BiGaF6 (No. 148), -0.5% biaxial strain in the (11-20) plane by r²SCAN → cell volume per atom 14.4 Å3/atom
InSbS2 (P4/mmm) by MACE-MPA-0 (machine-learned potential) → cell volume per atom 23.6 Å3/atom
CsScW2O8 (No. 164) by HSE → cell volume per atom 20.6 Å3/atom
BeZn3Te4 (No. 215), -0.75% biaxial strain in the (111) plane by PBEsol+D3(BJ) → cell volume per atom 25.1 Å3/atom
w-AlN by DFT-LDA → cell volume per atom 10.3 Å3/atom; vs lab value: volume = 10.43 Å³/atom (diffraction)
Sr2Fe2As2N (C2/m) by GGA-PBEsol → cell volume per atom 17.8 Å3/atom
K2NaPaTe4 (No. 10) by r²SCAN+rVV10 → cell volume per atom 35.8 Å3/atom
L21 ScPd2Al by PET-MAD-S 1.6 (machine-learned potential) → cell volume per atom 15.9 Å3/atom
Sc3C2Sb (No. 194) by r²SCAN → cell volume per atom 16.6 Å3/atom
ordered Cd0.6Zn0.4S0.2Te0.8 (No. 8), at 2 GPa by r²SCAN → cell volume per atom 29.1 Å3/atom
ordered Cd0.75Hg0.25Se0.75S0.25 (No. 38) by HSE → cell volume per atom 28.3 Å3/atom
LiPd2Cu9 (No. 164) by DFT-LDA → cell volume per atom 11.5 Å3/atom
Cs3Sr2PaS6 (No. 12) by r²SCAN+rVV10 → cell volume per atom 31.4 Å3/atom
MoPO4 (No. 63) by r²SCAN+U → cell volume per atom 11.8 Å3/atom
Zn2MoO4(Se0.2Te0.8O3) (P21), random alloy by r²SCAN → cell volume per atom 14.1 Å3/atom
LaCoO3 (No. 15) by r²SCAN+U → cell volume per atom 11.6 Å3/atom; vs lab value: volume = 11.11 Å³/atom (diffraction)